DFT results

r²SCAN predicts that CsIO₃ (space group R3m) has a D_calc of 4.96 g cm⁻³, an E_hull (compound itself excluded from the hull) of -84 meV atom⁻¹ and a cohesion energy of 3.11 eV atom⁻¹. In the lab, CsIO3 (monoclinic) shows a density of 4.85 g/cm³.

r²SCAN predicts that Rb₂Li₂SiO₄ (space group P-1) has a D_calc of 3.40 g cm⁻³ and a cohesion energy of 4.63 eV atom⁻¹.

PBE+D3(BJ) gives CuGaBr₄ (space group C2/m) (uniaxial strain ∥ [010]: -0.5%) a theoretical smallest valence-to-conduction band gap at the same k-point of 0.460 eV.

HSE06 gives Ba₂BiNbO₆ (space group I4/m) a theoretical minimum vertical gap between the valence and conduction bands of 3.28 eV. In experiments on Ba2BiNbO6 (double perovskite, R-3), the smallest direct gap is 3.24 eV (film, UV-vis transmission and reflection).

r2SCAN+rVV10 gives TlSbCl₆ (space group R-3) a frequency of the highest optical mode at q = 0 neglecting LO–TO splitting of 327 cm^-1, a position of the strongest Raman peak between 120 and 400 cm⁻¹ of 324 cm^-1, an absolute Raman efficiency of the dominant line in the 120–400 cm⁻¹ window of 1685.1 10⁻⁹ per cm and steradian, a differential Raman cross-section per unit volume summed over all non-LO lines between 120 and 400 cm⁻¹ of 2507.9 10⁻⁹ per cm and steradian and an area of the dominant Raman band in the 120–400 cm⁻¹ window normalised to the whole-spectrum area of 64 %.

PBEsol gives Mo2NbCN2 (space group P3m1) (remark: without LO-TO splitting) a highest optical phonon frequency at Γ of 697 cm^-1.

HSE06 gives Na₂AgCl₃ (space group P-3m1) a theoretical band gap of 3.63 eV.

GLLB-SC predicts that CdAlInTe4 (space group I-4) has a harmonic average of the effective mass of holes over crystal directions of 0.282 m_e.

PBEsol predicts that TaNb2BiO10 (space group P-4) (remark: doubtful) has a harmonic average of the effective mass of holes over crystal directions of 2.063 m_e.

PBE+D3 gives CrB-type CaSi ((001)-plane biaxial strain: -0.8%) an average DOS within approximately ±0.2 eV of the Fermi level of 0.420 states/eV per atom, a mean Fermi speed of 4.015 10⁵ m/s, an energy difference ΔE with respect to the unstrained lattice of 1.131 meV atom⁻¹ and a mean in-plane stress σ_∥ (positive = tensile) of -1.014 GPa.

r²SCAN predicts that PdScO₂ (space group P6₃/mmc) has a V/N of 13.1 Å³ per atom.

r2SCAN+rVV10 predicts that sulvanite-type Cu₃TaTe₄ has a magnetization M of 0.00 μ_B/atom.

r2SCAN+rVV10 gives Tl₂IBr (space group Fm-3m) a bulk elastic modulus of 25 GPa.

r²SCAN gives CdBr₂ (space group P-3m1) (remark: doubtful: it includes the strain energy of another functional's geometry) a formation energy from the elements of -1.17 eV atom⁻¹. In experiments on CdBr2 (R-3m), the formation enthalpy is -314.8 kJ/mol (298 K).

PET-OMat-S (machine-learned potential) predicts that delta-HfN (uniaxial strain ∥ [110]: +0.8%) has a frequency of the lowest Γ-point optical mode (negative values denote imaginary frequencies) of 469.8 cm^-1.

HSE06 gives AlO(OH) (space group Pmn2₁) (remark: without LO-TO splitting) a highest optical phonon frequency at Γ of 2874 cm^-1. Experimentally, AlO(OH) (boehmite, orthorhombic, Cmc21) has a highest zone-centre phonon of 3290 cm⁻¹ (powder, 300 K, FTIR).

PBE predicts that Ni2MnAl (space group Fm-3m) has a max. atomic moment of 3.28 Bohr magnetons, a J_s of 0.99 T, a modulus of the electron spin polarization P(E_F) of 31 % and an energy of the lowest non-ferromagnetic order relative to the ferromagnetic state of 70 meV per magnetic atom.

r²SCAN gives Li₃BO₃ (space group Cc) a V/N of 8.9 Å³ per atom. When Li3BO3 (P21/c) is measured, the volume is 8.74 Å³/atom (diffraction).

r²SCAN gives Mg₂RhH₅ (space group P4/nmm) a D_calc of 3.65 g cm⁻³, an E_hull (compound itself excluded from the hull) of -41 meV atom⁻¹ and a cohesion energy of 2.95 eV atom⁻¹.

HSE (33% exact exchange) with PBEsol spin-orbit shift predicts that GaAs:Be (40% AlAs, [Be] = 10^19 cm⁻³, growth temperature 900 °C, anion share 0.7) has an acceptor ionization energy E_A of 0.0370 eV.

PBE predicts that KYbCl₃ (space group Pnma) has a theoretical band gap of 0.61 eV.

MACE-MPA-0 (machine-learned potential) predicts that TaMo (space group Pm-3m) has a formation energy from the elements of -0.19 eV atom⁻¹.

r²SCAN gives the (102) B₄AsP₃ surface (space group I-42m) an E_vac − E_VBM of 5.65 eV.

PBEsol+DMFT at 300 K with a fixed double counting, paramagnetic predicts that Zr₃Fe₄Ge₄ (space group Immm) (double counting: fixed, kelvin: 300) has a paramagnetic DMFT band gap of 0.0 eV, a m*/m_DFT from DMFT of 2.4, a Sommerfeld coefficient γ per formula unit from DMFT of 91.9 mJ/(mol K²), a largest persistent on-site moment along one axis in the paramagnetic DMFT solution of 0.7 Bohr magnetons and a largest equal-time local moment ⟨m_z²⟩^(1/2) from dynamical mean-field theory (DMFT) of 1.99 Bohr magnetons.

r²SCAN gives SrFe₄O₇ (space group P312) a magnetization M of 0.00 μ_B/atom.

r2SCAN+U predicts that Ba₂FeUO₆ (space group Fm-3m) has a D_calc of 7.51 g cm⁻³.

r²SCAN gives rock-salt ScAs (space group Fm-3m) (-2% biaxial strain in the (001) plane) a ρ_ph(300 K) in the ab plane of 14.26 μΩ cm, a phonon contribution to the c-axis resistivity at 300 K of 16.91 μΩ cm, an e-ph coupling constant of 0.101 and an electron mean free path at 300 K of 32.90 nm. When unstrained ScAs (Fm-3m) is measured, the resistivity is 219 μΩ cm (powder, 300 K, four-lead).

PBEsol+D3 predicts that BeTe (space group F-43m) (+1.6% biaxial strain in the (001) plane) has an energy difference ΔE with respect to the unstrained lattice of 3.408 meV atom⁻¹ and a mean in-plane stress σ_∥ (positive = tensile) of 1.580 GPa.

r²SCAN predicts that ThOsAl2Si (space group I4mm) has a shear elastic modulus of 47 GPa and an elastic modulus of 124 GPa.

r2SCAN+rVV10 gives RbNaSO₃ (space group P-3m1) a V/N of 15.3 Å³ per atom.

PET-OMAD, quasi-harmonic to first order (on a structure that the potential relaxed and DFT didn't) gives half-Heusler ZrIrAs (space group F-43m) an average linear thermal expansion coefficient at 300 K (machine-learning potential) of 7.8 10⁻⁶/K, an average linear CTE (300–1000 K, MLIP) of 8.1 10⁻⁶/K, a Grüneisen γ (300 K, ML potential) of 1.83, a MLIP-predicted coefficient of thermal expansion α_a at 300 K of 7.8 10⁻⁶/K, a coefficient of thermal expansion in the b direction at 300 K calculated with a machine learning interatomic potential of 7.8 10⁻⁶/K and a linear thermal expansion coefficient α_c at 300 K calculated with a machine learning interatomic potential of 7.8 10⁻⁶/K.

optB88-vdW gives Li₂W₂O₇ (space group P-1) ((001)-plane biaxial strain: -1%) (remark: doubtful) a harmonic average of the effective mass of holes over crystal directions of 5.189 m_e.